Computed values

Ca2Bi2O2S3 in C2/m by DFT (r2SCAN) => electric field gradient Vzz at Ca 3.08 ×10²¹ V/m², quadrupole asymmetry parameter for calcium 0.09, absolute value of eQV_zz/h at the calcium nucleus 3.04 MHz, position of the highest-frequency peak in the calcium NQR spectrum 0.650 MHz, electric field gradient Vzz at Bi -25.5 ×10²¹ V/m², quadrupole asymmetry parameter for bismuth 0.18
Ta4MnGe in P4/mcc, tetragonal by DFT (r2SCAN) => number of electrons in occupied 4p states per Ge atom 3.1, centroid of the occupied Ge 4p PDOS (EF = 0) -4.18 eV
Rb2CrO4 (dirubidium chromate) in Pnma, orthorhombic by hybrid DFT (HSE06) => birefringence at 193 nm from the HSE06 band structure 0.105, index of refraction at λ = 193 nm (HSE06) 2.06
C22H30CdCl2N10O6S2 in P-1, triclinic by r²SCAN+rVV10 => energy above the convex hull 299 meV/atom, cohesive energy 4.51 eV/atom, volumetric mass density 1.74 g/cm3
MnInF4 in P-1, triclinic by r²SCAN+U => conduction-band effective mass 0.96 m0
AcCo2PaO6 in R-3, rhombohedral by hybrid DFT (HSE06) => theoretical bandgap 3.89 eV
Co7Pb in I4/mmm, tetragonal by DFT (r2SCAN) (remark: doubtful) => frequency of the lowest Γ-point optical mode (negative values denote imaginary frequencies) 40.61 cm^-1
MgCd4Te5 in R3m by HSE06 + spin-orbit coupling => intrinsic a-axis thermopower at 900 K -547 μV K⁻¹
Sc2Rh5GeB2 in P4/mbm, tetragonal, valence-band holes by r²SCAN + spin-orbit coupling (remark: The undoped crystal's own electrons and holes change the coefficient by 10 μV/K or more up to 10²¹ per cm³ at 300 K, up to 10²¹ at 600 K and up to 10²¹ at 900 K, and the second set's often at heavier doping and lower temperature too. Those values, of which some even have their sign reversed, hang on the overlap, and on giving electrons and holes the same relaxation time. r2SCAN can close a real gap. HSE06 gives these bands no gap) => Seebeck coefficient α for a doping density of 1e+18/cm³ at 900 K -34 μV K⁻¹, Seebeck coefficient α for a doping density of 1e+19/cm³ at 900 K -34 μV K⁻¹, Seebeck coefficient α for a doping density of 1e+20/cm³ at 900 K -34 μV K⁻¹, Seebeck coefficient α for a doping density of 1e+21/cm³ at 900 K -33 μV K⁻¹
Cs2PuI4Cl2 in C2/m, monoclinic by r²SCAN+rVV10 => valence-band separation Ev1 − Ev2 within the VBM spin channel 0.01 eV
NiPtZn2 in P4/mmm, tetragonal by DFT (r2SCAN) => average volume per atom 13.0 Å³ per atom
alpha-quartz GeO2 in P3121, -1.5% biaxial strain in the (0001) plane by DFT (PBEsol) => static dielectric constant κ 6.5 [experiment: unstrained GeO2 (phase not stated): static permittivity = 7.44 (in the basal plane, 298 K, infrared)]
LuFeC in P42/mmc, double counting: fixed, bands: r2scan, kelvin: 600 by r²SCAN+DMFT at 600 K with a fixed double counting, paramagnetic => theoretical paramagnetic-phase band gap from dynamical mean-field theory 0.0 eV, max. long-lived local moment mz (DMFT, PM phase) 0.85 Bohr magnetons, largest equal-time local moment ⟨m_z²⟩^(1/2) from dynamical mean-field theory (DMFT) 1.87 Bohr magnetons
Y4N3F in Cmmm by DFT (r2SCAN) => light transmittance τv of a 10 nm layer 78 %, bandwidth of hyperbolic dispersion 0.00 eV, mean ε2 over 800–2500 nm (interband only, no Drude term) 9.9
a-Zr0.78Ta0.22O2.11 by r²SCAN+rVV10 (remark: a learned potential made the glass; this method failed its lab check; its conductivities tend to be low) => kAF (T = 300 K) 0.965 W/mK, 300 K thermal diffusivity 0.388 mm²/s
chalcopyrite-type zinc silicon diphosphide by PBE+D3 => bulk modulus B 93 GPa [experiment: bulk modulus = 97.5 GPa (powder)]
PbMgI4 in C2/m by r²SCAN+rVV10 shifted to the HSE06 gap => static refractive index n(0) 2.28, optical permittivity ε_opt 5.22, 589 nm refractive index 2.42, Δn (long-wavelength limit) 0.133, double refraction for 589 nm light 0.168, Vd 12
KLiU2S5 in I4/mcm, tetragonal by DFT (r2SCAN) => conduction-band effective mass 9.70 m0
P213 RuSi(100) on R3m InSe(0001) by r²SCAN+rVV10 with HSE06 band edges => valence band offset (RuSi relative to InSe) 0.94 eV, conduction band offset (RuSi relative to InSe) 0.52 eV
Ba2SbF in R-3m, rhombohedral, (10-11) surface by r²SCAN+rVV10 => E_surf 0.22 J m-2
Sr3In4Pb in Cmcm, orthorhombic by r²SCAN + spin-orbit coupling (remark: The undoped crystal's own electrons and holes change the coefficient by 10 μV/K or more up to 10²⁰ per cm³ at 300 K, up to 10²¹ at 600 K and up to 10²¹ at 900 K, and the second set's often at heavier doping and lower temperature too. Those values hang on the overlap, and on giving electrons and holes the same relaxation time. r2SCAN can close a real gap. HSE06 gives these bands no gap) => σ/τ (undoped, 300 K) 58 ×10¹⁸ per Ω m s, σ/τ (undoped, 600 K) 61 ×10¹⁸ per Ω m s, σ/τ (undoped, 900 K) 65 ×10¹⁸ per Ω m s
ThCr2Si2-type SmIr2Si2 by DFT (r2SCAN) => optical absorption per unit volume of a small spherical particle in water between 400 and 700 nm 18 μm²/μm³, optical absorption per unit volume of a small spherical particle in water between 700 and 1350 nm 5.4 μm²/μm³
Ag2CdGeTe2Se2 in C2, monoclinic by r²SCAN+rVV10 => average vibrational frequency of the silver atoms 78 cm^-1, average vibrational frequency of the cadmium atoms 90 cm^-1, average vibrational frequency of the germanium atoms 184 cm^-1, average vibrational frequency of the tellurium atoms 108 cm^-1, average vibrational frequency of the selenium atoms 146 cm^-1
AgInI4 in I-4, tetragonal, at 3 GPa by DFT (PBEsol) => frequency of the lowest Γ-point optical mode (negative values denote imaginary frequencies) 37.55 cm^-1